First-principles data

| Crystal | Space group | System | Theory | Result | observed |
|---|---|---|---|---|---|
| NiC₂N₄H₂ | #58 | at 300 K | DFT (r2SCAN) | frequency below which phonons contribute 50% of κL in 100 nm grains 89 1/cm; frequency below which phonons contribute 90% of κL in 100 nm grains 200 1/cm | - |
| FeNi | #10 | - | SevenNet-0 (machine-learned potential) | average volume per atom 11 A^3/atom | FeNi (P4/mmm): volume = 11.49 Å³/atom (diffraction) |